| compound | cell volume V, measured |
|---|---|
| LiBeBO3 (P-1, Z = 2, 293 K, diffraction) | 102.5 Å³, or 8.54 Å³ per atom |
| CaRu2P2 (I4/mmm, 10 atoms per cell, X-ray diffraction) | 160 Å³, or 16.00 Å³ per atom |
| MgSiO3 (akimotoite (ilmenite type), R-3, hexagonal axes, Z = 6, 298 K) | 263.2 Å³, or 8.77 Å³ per atom |
| (NH4)2PtCl6 (Fm-3m, 68 atoms per cell, 298 K, X-ray powder diffraction) | 958 Å³, or 14.09 Å³ per atom |
| ZrRh3 (Cu3Au-type, Pm-3m, Z = 1, rhodium-rich limit of homogeneity range) | 58.73 Å³, or 14.68 Å³ per atom |
| Ba2GdNbO6 (I4/m, Z = 2, powder, 295 K, combined synchrotron X-ray and neutron Rietveld refinement) | 306.2 Å³, or 15.31 Å³ per atom |
| TbH2SO5F (P21/c, 40 atoms per cell, 293 K, diffraction) | 426.9 Å³, or 10.67 Å³ per atom |
| TbGe2Ru2 (I4/mmm, 10 atoms per cell, diffraction) | 175.5 Å³, or 17.55 Å³ per atom |
| Pr (α, hP4, P63/mmc, 4 atoms per cell, 298 K) | 138.2 Å³, or 34.54 Å³ per atom |
| Sr5Co2N4 (P4/ncc, 44 atoms per cell, 295 K, diffraction) | 936 Å³, or 21.27 Å³ per atom |
| Ba7Fe6S14 (C2/c, 108 atoms per cell, diffraction) | 2751 Å³, or 25.48 Å³ per atom |
| MnPtSn (cubic half-Heusler, F-43m, Z = 4, 300 K, powder XRD) | 244.1 Å³, or 20.35 Å³ per atom |